Calculated properties

CdSeO3 [Pnma, no. 62] by hybrid DFT (HSE06) -> calculated Eg (direct) 4.85 eV
AgCuSn2 [P-3m1, no. 164] by DFT (r2SCAN) -> minimum optical phonon frequency ω_min at the Γ point (imaginary modes negative) 89.34 cm-1
zinc-blende ZnSe, +3% biaxial strain in the (110) plane by WC -> average volume per atom 23.2 Å³ per atom [measured: unstrained ZnSe (F-43m): volume = 22.76 Å³/atom (diffraction)]
monoclinic AgO, +1.6% biaxial strain in the (001) plane by PW91 -> calculated band gap 0.18 eV [measured: unstrained AgO (P21/c): band gap = 1.0 eV (lower end of a quoted experimental range)]